DFT-PBE gives Al substituting for Hg in HgZnSTe (R3m) (1 in 7) a substitutional energy of -1.14 eV.
DFT (r2SCAN) predicts that GdPt6Tl (Fm-3m) has a D_calc of 18.56 g cm⁻³, an energy relative to the most stable decomposition products of 100 meV atom⁻¹, an energy of cohesion of 5.52 eV atom⁻¹ and a DOS(EF) of 0.77 per eV per atom.
DFT-PBEsol gives AlB2-type scandium diboride a density of states within about 0.2 eV of the Fermi energy of 0.307 states/eV per atom, an average band velocity magnitude at EF of 6.067 10⁵ m/s, an arithmetic mean of the Voigt and Reuss shear moduli of 203.2 GPa, an aggregate Young's modulus Y (VRH) of 455.5 GPa, a C11 of 513.4 GPa and a C12 of 49.64 GPa. As measured, it has a Young's modulus of 480 GPa (experiment quoted from Levchenko et al.).
r2SCAN+rVV10 predicts that cupric perrhenate (#2) has a theoretical smallest direct gap of 1.12 eV.
DFT (r2SCAN) predicts that MoCsSe2 (#71) has a theoretical smallest direct gap of 0.70 eV.
a learned potential, which relaxed it where DFT didn't gives RhMg2BaH8 (#47) a volume of the structure optimised with an ML potential alone of 11.06 A^3/atom, a formation energy from geometry optimization with a machine learning interatomic potential alone of -0.378 eV atom⁻¹ and a ML-predicted energy above hull at the ML-relaxed geometry of 47 meV atom⁻¹.
r2SCAN+rVV10 gives MgSe2C2N2 (#12) a magnetic moment per atom of 0.00 μB/atom.
r2SCAN+U gives bismuth iron oxide (#194) a mean atomic volume of 13.7 A^3/atom. Measurements on BiFeO3 (R3c) find a volume of 12.36 Å³/atom (296 K, diffraction).
DFT (r2SCAN) predicts that MAX-phase Ti2GeC has a phonon-limited electrical resistivity at room temperature in the lowest-resistivity direction of 16.75 μΩ-cm, a maximum-to-minimum directional resistivity ratio of 1.37, a phonon contribution to the resistivity at 77 K (Ziman formula, r2SCAN meta-GGA) of 2.33 μΩ-cm, a temperature coefficient of resistivity (TCR) due to electron-phonon scattering at room temperature, calculated with r2SCAN of 0.402 % per K, a r2SCAN Drude scattering time τ at room temperature of 12.1 fs and an intraband plasma energy at the r2SCAN level of 4.69 eV.
DFT (r2SCAN) gives Au7Rb2 (#164) a mean atomic volume of 22.6 A^3/atom.
DFT (r2SCAN) predicts that Ni2CoLi5Si4 (#164) has a mean atomic volume of 11.6 A^3/atom.
the Bethe-Salpeter equation (on r2SCAN's bands, from G0W0's gap) gives magnesium metaborate (#82) (gap: G0W0) a theoretical lowest dipole-allowed excitonic transition energy (using the G_0W_0 gap) of 9.75 eV.
DFT (LDA) predicts that Sc2ZnCd (Fm-3m) has a mean atomic volume of 18.8 A^3/atom.
DFT-PBE predicts that antifluorite Rb2Te (Fm-3m) (-2% uniaxial strain along [001]) has an E_strain of 1.160 meV atom⁻¹ and a uniaxial tensile stress (negative in compression) of -0.355 GPa.
DFT (r2SCAN) predicts that Ir5TiSc2B2 (#127) has a D_calc of 13.67 g cm⁻³, an energy relative to the most stable decomposition products of -30 meV atom⁻¹, an energy of cohesion of 7.05 eV atom⁻¹ and a DOS(EF) of 0.24 per eV per atom.
DFT (r2SCAN) predicts that AlRu2Ti (#123) has an ab-plane electron-phonon resistivity at room temperature of 12.64 μΩ-cm, a phonon-limited electrical resistivity ρc at room temperature of 7.838 μΩ-cm, an electron-phonon coupling strength λ of 0.280 and an electronic mean free path ℓ at room temperature of 10.89 nm.
r2SCAN+rVV10 gives ZrTi3C2F4 (Pm) a D_calc of 4.80 g cm⁻³, an energy relative to the most stable decomposition products of 71 meV atom⁻¹, an energy of cohesion of 6.40 eV atom⁻¹ and a DOS(EF) of 0.36 per eV per atom.
MACE-MPA-0 (machine-learned potential) gives the (11-20) surface of Si3C (R3m) (6.8 Å film) an E_surf of 0.99 J/m².
DFT (r2SCAN) gives Pt3Ca2Ge (#166) a mean atomic volume of 18.4 A^3/atom.
DFT-PBE gives CaF2 (Fm-3m) a mean atomic volume of 14.0 A^3/atom. Experimentally, CaF2 (Fm-3m) has a volume of 13.58 Å³/atom (diffraction).
evGW0 from PBE gives SnSr3S4 (#160) a lowest direct quasiparticle bandgap at the evGW₀ level of 2.11 eV.
DFT (r2SCAN) predicts that KI (Fm-3m) has a formation energy from the elements of -1.71 eV atom⁻¹. As measured, it has a formation enthalpy of -327.65 kJ/mol (298 K).
PET-MAD-S 1.6 (machine-learned potential) predicts that Sn2CuPt (#164) has a formation energy from the elements of -0.31 eV atom⁻¹.
DFT (r2SCAN) predicts that Cu2La2I (#187) has a D_calc of 6.38 g cm⁻³, an energy relative to the most stable decomposition products of -63 meV atom⁻¹, an energy of cohesion of 4.07 eV atom⁻¹ and a DOS(EF) of 0.62 per eV per atom.
r2SCAN+rVV10 gives Cu2TeSe (#99) a D_calc of 6.75 g cm⁻³, an energy relative to the most stable decomposition products of 18 meV atom⁻¹, an energy of cohesion of 3.48 eV atom⁻¹ and a DOS(EF) of 0.62 per eV per atom.
r2SCAN+rVV10 predicts that Zn2Sr2Br (#194) has a mean atomic volume of 28.7 A^3/atom.
DFT-PBEsol gives hcp zinc metal (#194) (under uniaxial strain of +3.6% in the [11-20] direction) (remark: doubtful: the k-mesh, or the interpolation on it, may be too coarse) a length of lattice vector c of 4.520 Å, a D_calc of 7.672 g cm⁻³, an average nearest-neighbor distance ⟨dNN⟩ of 2.668 Å, a d_min(Zn–first shell) of 2.668 Å, a maximum first-shell Zn–neighbour separation r_max of 2.755 Å and an average transverse strain of -1.249 %. Experimentally, unstrained Zn (hcp, P63/mmc) has a = 2.66, c = 4.96 Å. Experimentally, unstrained Zn (hexagonal close-packed, P63/mmc) has a density of 7.14 g/cm³.
GLLB-SC predicts that chalcopyrite silver aluminum ditelluride has a theoretical bandgap of 2.28 eV. Experimentally, AgAlTe2 (I-42d) has a band gap of 2.2 eV (chalcopyrite).
DFT (r2SCAN) gives MoNbAgO6 (#113) (gap: HSE06, wavelength: 589, thickness: 500) a theoretical Kane energy parameter of the lowest vertical band-to-band transition of 0.00 eV.
r2SCAN+rVV10 predicts that Cs2TiS3 (Cmcm) has a mean atomic volume of 30.6 A^3/atom.
PET-OMAD-S (machine-learned potential) predicts that α-gallium sesquioxide (#167) (under 12 GPa) has a C44 of 98.80 GPa, a Poisson's ratio (Voigt–Reuss–Hill average) of 0.320, a vL (polycrystal) of 7.807 km s⁻¹, a vt (polycrystal) of 4.020 km s⁻¹ and a Debye temperature (elastic) of 638.7 K. Experimentally, Ga2O3 (C2/m) at ambient pressure has a Debye temperature of 562 K (single crystal, from elastic constants measured by resonant ultrasound spectroscopy). Experimentally, Ga2O3 (β, C2/m) at ambient pressure has a Poisson's ratio of 0.295 (single crystal).
rSCAN predicts that Ga2AlN3 (P-3m1) (on the lattice of Sc2AlN3) has a theoretical direct gap Eg,dir of 2.147 eV. When Ga2AlN3 (alloy, P63mc) is measured, the band gap is 4.09 eV (film, photoluminescence peak).